DFT results

Mg₂NCl (space group P4/nmm, no. 129) by r2SCAN -> atomic volume 16.3 A^3/atom
RuOsAl4 (space group Cmmm) by PET-OMAD-S (machine-learned potential) -> bulk modulus B_0 175 GPa
SnMgNa₂S₄ (space group I-4, no. 82) by r2SCAN+rVV10 -> theoretical band gap 2.85 eV
B20 MnSi (space group P2₁3, no. 198) by PBE -> ρ_calc 5.98 g/cm^3, decomposition energy ΔE_d (compound minus competing phases) -73 meV atom⁻¹, atomization energy per atom 4.68 eV atom⁻¹, density of states at the Fermi level 0.55 per eV per atom [observed: density 5.815 g/cm³ (FeSi type)]
Bi₂PbTe₂Se₂ (space group R-3m, no. 166) by r2SCAN+rVV10 -> wavenumber of the softest optical phonon 28 1/cm, maximum zone-center phonon frequency with LO-TO splitting 160 1/cm
Ba₃AsBr₃ (space group P2/m, no. 10) by r2SCAN -> net magnetization 0.00 μB per atom
CsZnScS3 (space group Cmcm) by r2SCAN+rVV10 -> atomic volume 24.6 A^3/atom
rock-salt SnAs, under 4.5 GPa by optB88-vdW -> electronic DOS in a window of about ±0.2 eV centered on the Fermi energy 0.327 states/eV per atom, average electron speed at the Fermi level 14.47 10⁵ m/s
Sn₆SiF₁₆ (space group C2/c, no. 15) by r2SCAN+rVV10 -> ρ_calc 4.90 g/cm^3, decomposition energy ΔE_d (compound minus competing phases) -16 meV atom⁻¹, atomization energy per atom 4.41 eV atom⁻¹
Pd2InGa (space group P21) by r2SCAN -> ρ_calc 10.07 g/cm^3, decomposition energy ΔE_d (compound minus competing phases) 22 meV atom⁻¹, atomization energy per atom 3.95 eV atom⁻¹, density of states at the Fermi level 0.31 per eV per atom
wurtzite BAs (space group P6₃mc, no. 186) by GW (G₀W₀@PBE) -> theoretical smallest valence-to-conduction band gap at the same k-point 2.950 eV [observed: BAs (F-43m): smallest direct gap 4.12 eV (298 K, ellipsometry)]
CsBr2F (space group P4/mmm), +2% biaxial strain in the (001) plane by r2SCAN -> atomic volume 34.6 A^3/atom
w-BN, +1.6% biaxial strain parallel to (11-20) by PBEsol -> hole eff. mass (directional harmonic avg.) 0.684 m0, G_VRH 369.2 GPa, Young's modulus (Voigt–Reuss–Hill average) 816.6 GPa, elastic strain energy 9.344 meV atom⁻¹, ⟨σ_∥⟩ (tension positive) 15.60 GPa [observed: unstrained BN (zincblende, F-43m): shear modulus 399 GPa (single crystal, Brillouin scattering); unstrained BN (α, P63/mmc): Young's modulus 84.83 GPa (ceramic, 298 K, hot-pressed, parallel to pressing direction)]
InLu₃P (space group Pm-3m, no. 221) by PBEsol -> lowest optical phonon frequency at Γ (imaginary shown as negative) 55.46 1/cm
2H-AgNiO2 (space group P63/mmc) by r2SCAN -> atomic volume 11.3 A^3/atom [observed: AgNiO2 (R-3m): volume 11.45 Å³/atom (diffraction)]
beta-Li₃PO₄ by r2SCAN, of the electrons alone, at long wavelengths -> n_max − n_min 0.013, optical refractive index 1.566 [observed: refractive index 1.55 (at 589 nm, least principal value, optical mineralogy)]
ordered Ga₀.₆Al₀.₄P₀.₄Sb₀.₆ (space group Imm2, no. 44) by PET-MAD-S 1.6 (machine-learned potential) -> ΔE_f -0.32 eV atom⁻¹
BiSrAs₂ (space group C2/m, no. 12) by r2SCAN -> net magnetization 0.00 μB per atom
Ge₃TeCl₄ (space group C2, no. 5) by rev-vdW-DF2 -> atomic volume 28.1 A^3/atom
Ca₃TeBr₄ (space group P-3m1, no. 164) by r2SCAN+D3 -> ΔE_f -2.22 eV atom⁻¹
TaCaN₂ (space group P6₃/mmc, no. 194) by r2SCAN+rVV10 -> minimum plasma frequency over polarization directions 2.71 eV, flat-surface absorptance averaged over the solar spectrum 71 %, quasi-static Q_LSPR (−ε_1/ε_2) at 1550 nm 2.36, reflectivity at 1550 nm 74 %, luminous transmittance in daylight (10 nm film) 68 %, difference in %R between polarizations (λ = 1550 nm) 17 points
RbICl₂ (space group R-3m, no. 166) by G₀W₀@r2SCAN (with r2SCAN's spin-orbit coupling added) -> theoretical E_g^dir (G0W0+SOC) 4.90 eV, theoretical G0W0+SOC direct–fundamental gap difference 0.41 eV
ZrI₂ (space group P6₃/mmc, no. 194) by r2SCAN+rVV10 -> atomic volume 30.8 A^3/atom [observed: ZrI2 (P21/m): volume 31.61 Å³/atom (diffraction)]
hcp Cd (space group P63/mmc), +0.75% biaxial strain in the (10-10) plane by r2SCAN (remark: doubtful) -> electronic DOS in a window of about ±0.2 eV centered on the Fermi energy 0.219 states/eV per atom, elastic strain energy 0.588 meV atom⁻¹
cubic CdF₂, under uniaxial strain of -3% in the [001] direction by r2SCAN+rVV10 -> theoretical band gap 3.69 eV [observed: unstrained CdF2 (Fm-3m): band gap 8.0 eV (approximate value)]
CsTl(NO3)2 (space group Pmm2), gap: HSE06, wavelength: 589, thickness: 500 by r2SCAN with independent particles and HSE06's gap, at 589 nm -> RI at 589 nm 1.74, birefringence at a wavelength of 589 nm 0.249
PdNi (space group P4/nmm, no. 129), 2/2 SL by PBEsol -> net magnetization 0.45 μB per atom
BiAsSeTe2 (space group R3m), sheet, 3 layers by r2SCAN+D4 (remark: doubtful) -> surface electron affinity 4.72 eV
Tl2CuNbS4 (space group Fddd) by DD-r2SCANH with spin-orbit coupling -> theoretical band gap 2.56 eV
CsCl-type CdLa (space group Pm-3m, no. 221), under 2 GPa by PBEsol (remark: without LO-TO splitting) -> highest Γ-point phonon frequency 112 1/cm
cubic Sr₂Si by LDA -> atomic volume 34.6 A^3/atom [observed: Sr2Si (Pnma): volume 33.35 Å³/atom (diffraction)]
ZrUSc₃S₅ (space group R3m, no. 160) by r2SCAN+rVV10 -> ΔE_f -1.96 eV atom⁻¹